Q: What does MACE-MPA-0 (machine-learned potential) give for RuCoNi2Si8 in R-3m (-2% uniaxial strain along [1-100])?
A: The elastic strain energy is 1.646 meV atom⁻¹ and the uniaxial normal stress (compression negative) is -1.919 GPa.

Task: estimate the r²SCAN result for Ba2CaB2S6 in C2/m.
Answer: per-axis rms displacement of Ba atoms from equilibrium at 0 K 0.044 angstrom, per-axis rms displacement of Ca atoms from equilibrium at 0 K 0.054 angstrom, per-axis rms displacement of B atoms from equilibrium at 0 K 0.061 angstrom and per-axis rms displacement of S atoms from equilibrium at 0 K 0.059 angstrom

Task: estimate the HSE06 result for CuPt2F12 in P-1.
Answer: theoretical Eg (direct) 0.95 eV

Task: estimate the r²SCAN result for Sc3Pd2CuIn3 in P-62m.
Answer: energy width ΔE of the hyperbolic window 0.10 eV and average imaginary part of the interband relative permittivity (800–2500 nm) 30

Task: estimate the r²SCAN+D3(BJ) result for wurtzite-derived Mg2SbN3 in Cmc21.
Answer: low-frequency dielectric constant 8.8

Q: What does r²SCAN give for Ti2V2Ru in I4/mmm (remark: metallic, and in good metals electrons carry most of the heat)?
A: The K/G is 1.83, the longitudinal wave velocity is 6.18 km/s, the transverse elastic wave velocity vt is 3.48 km/s, the Debye-averaged speed of sound is 3.87 km/s, the ΘD is 469 K and the minimum lattice thermal conductivity κ_min is 1.2 W/m-K.

Task: estimate the LDA result for CaRuFeGe2 in I-4m2.
Answer: V/N 16.4 Å3/atom

Task: estimate the r²SCAN result for Nb3Mn8Ru in P3m1.
Answer: electric field gradient (EFG) Vzz at ruthenium nuclei 2.45 ×10²¹ V/m², ruthenium electric field gradient (EFG) asymmetry parameter 0.21, Ru quadrupolar coupling constant CQ (absolute value) 27.2 MHz and highest pure quadrupole resonance frequency of ruthenium 8.09 MHz

Q: What does r²SCAN give for CaMnN3 in Cmcm?
A: The net magnetization is 0.00 μB/atom.

Task: estimate the r²SCAN result for Ba2AuAl2 in C2/c.
Answer: stiffness coefficient c11 50.5 GPa, stiffness coefficient c12 20.2 GPa, stiffness coefficient c13 22.0 GPa, stiffness coefficient c22 62.7 GPa, stiffness coefficient c23 17.9 GPa and stiffness coefficient c33 88.3 GPa

Task: estimate the r²SCAN + spin-orbit coupling result for C12H12O6P2Pb in C2/c.
Answer: spin-orbit-induced spin splitting in the valence band 0.00 meV, valence-band linear Rashba/Dresselhaus spin-splitting coefficient 0.00 eV Å, conduction-band spin splitting 0.00 meV and spin-splitting coefficient α for conduction electrons 0.00 eV Å

Q: What does r²SCAN+rVV10 give for SnTe2 in Ibam?
A: The shortest Sn–Te bond length is 2.78 angstrom.

Task: estimate the LDA result for Y4PdAl3 in Pmm2 (remark: doubtful: it includes the strain energy of another functional's geometry).
Answer: heat of formation -0.52 eV/atom

Q: What does r²SCAN+rVV10 give for C11H21NO7 in P21?
A: The effective mass of holes in the a direction is 13 m_e and the m*h,b is 14 m_e.

Q: What does HSE06 give for ordered Ba2AsBr0.75Cl0.25 in R-3m?
A: The theoretical Eg^SOC is 1.70 eV.

Q: What does PBEsol give for LiRhSe2 in P-3m1?
A: The lowest zone-centre optic mode frequency (negative when imaginary) is 182.2 cm⁻¹.

Q: What does r²SCAN give for BaIrSn2 in Cmcm?
A: The average Bader volume of Ba is 27.8 Å3, the average Bader volume of Ir is 26.5 Å3 and the average Bader volume of Sn is 26.5 Å3.

Task: estimate the r²SCAN+rVV10 result for LiBaNpSe3 in Cmcm.
Answer: average Bader volume of Li 3.5 Å3, average Bader volume of Ba 27.7 Å3, average Bader volume of Np 22.0 Å3 and average Bader volume of Se 37.1 Å3

Task: estimate the r²SCAN result for the (10-13) surface of CsNO2 in P3121 (remark: perhaps lowered by a distortion).
Answer: surface energy 0.14 J/m^2

Task: estimate the r²SCAN+U result for Ba2La2NiTe2O12 in R-3 (at a temperature of 600 K).
Answer: frequency ω at which the normalized cumulative κL of 100 nm grains reaches 50% 53 cm⁻¹ and frequency ω at which the normalized cumulative κL of 100 nm grains reaches 90% 177 cm⁻¹

Task: estimate the MN15-L result for KLiSnS2 in C2/m (at a pressure of 3 GPa).
Answer: theoretical E_gap 2.23 eV

Task: estimate the r²SCAN+U+rVV10 result for Sr2CuO2Br in R-3m.
Answer: V/N 21.9 Å3/atom
In the lab, Sr2CuO2Br (R-3m) shows a volume of 22.21 Å³/atom (diffraction).

Task: estimate the PBEsol result for the (11-20) face of NaRhS2 in P-3m1 (thickness t = 10.8 Å).
Answer: surface electron affinity 4.30 eV

Q: What does r²SCAN give for Pb3ZrF10 in Cmcm?
A: The energy above the convex hull is 0.0 meV atom⁻¹, the cohesive energy (E_coh) is 4.76 eV/atom, the crystallographic density Dx is 7.42 g/cm^3 and the SOC-corrected formation energy is -3.035 eV/atom.

Q: What does r²SCAN+U+rVV10 give for LiMn3Br8 in R-3m?
A: The heat of formation is -1.21 eV/atom.

Task: estimate the PBEsol+U+V result for LiNi3O4 in C2/m (element: Ni).
Answer: average Hubbard interaction ⟨U⟩ by the linear-response (LR) method 8.41 eV, linear-response inter-site V averaged over the ligands 0.92 eV and d-orbital contribution to the valence band maximum from PBEsol+U+V 12 %

Task: estimate the r²SCAN result for Au5Ga2Sn2 in C2/m.
Answer: unscreened Drude ħω_p 5.50 eV, smallest principal Drude plasma energy ħω_p 4.75 eV, position of the lowest plasmon resonance 11.55 eV, −Re(ε)/Im(ε) at a wavelength of 633 nm 0.89, solar absorptivity of the opaque material 26 % and visible transmittance T_vis at a film thickness of 10 nm 22 %

Task: estimate the r²SCAN result for Ni8Ga in I4/mmm.
Answer: lowest zone-centre optic mode frequency (negative when imaginary) 163.3 cm⁻¹

Task: estimate the r²SCAN result for NiCrTe3 in R-3.
Answer: unscreened plasma frequency 2.53 eV, Fermi-surface rms average of vF 4.15 ×10⁵ m/s, resistivity–mean free path product (ρλ) 34.4 ×10⁻¹⁶ Ω m², lowest Drude plasma frequency 2.40 eV, ωp,max 2.77 eV and resistivity–mean free path product along the best axis 31.3 ×10⁻¹⁶ Ω m²

Task: estimate the r²SCAN+U shifted to the HSE06 gap result for Fe4O3F5 in Pc.
Answer: theoretical absorption onset energy minus bandgap 0.03 eV, lowest photon energy with direct absorption coefficient α_dir ≥ 10 μm⁻¹ 2.22 eV, direct absorption coefficient at 589 nm 0.49 per μm and maximum theoretical PV efficiency for a 0.5-micrometer-thick absorber (direct absorption only) 17.4 %

Q: What does r²SCAN+rVV10 with HSE06 band edges give for La replacing Hg in ordered Hg0.5Cd0.5S in Pmn21 (at the allowed chemical potentials that minimize its formation energy)?
A: The defect formation enthalpy with the Fermi energy at midgap is 0.73 eV.

Q: What does HSE06 give for Al3N2Sb in P3m1 (at the lattice parameters of Al3N2As) (remark: without LO-TO splitting)?
A: The ω_max(Γ) is 786 cm⁻¹.